First-principles data

H₄PbNCl₃ (R3, #146), +3.38% shear strain between [1-100] and [0001] by PBEsol → static dielectric constant κ 15.8
ScGa(BO₃)₂ (R3̄, #148) by r2SCAN → static dielectric constant κ 11.7
BaTa₂O₆ (P3̄1m, #162) by HSE06 → static dielectric constant κ 15.4 [lab value: BaTa2O6 (phase not stated): static permittivity 22 (film)]
La5InSe8 (I-4) by r2SCAN and r2SCAN+rVV10 → static dielectric constant κ 25.0
LaTaO₄ (Cmc2₁, #36) by PBEsol → static dielectric constant κ 45.8 [lab value: LaTaO4 (monoclinic P21/c): static permittivity 21.2 (ceramic, 300 K, infrared reflectivity fit)]
SrInClBr₂ (P2₁/m, #11), -1.2% biaxial strain in the (001) plane by r2SCAN → static dielectric constant κ 10.3
La2(SeO4)3 (R-3c) by r2SCAN → static dielectric constant κ 6.6
Rb2UO2Cl4·2H2O (P-1) by r2SCAN → static dielectric constant κ 5.6
Mg₄SnSiO₈ (F4̄3m, #216) by PBEsol → static dielectric constant κ 9.5
KIBr₂ (P6₃/mmc, #194) by PBEsol → static dielectric constant κ 5.9
Hf₃ZrO₈ (I4̄2m, #121) by r2SCAN → static dielectric constant κ 91.9
TiGeSi₂O₈ (Immm, #71), -0.8% biaxial strain in the (001) plane by PBEsol → static dielectric constant κ 20.9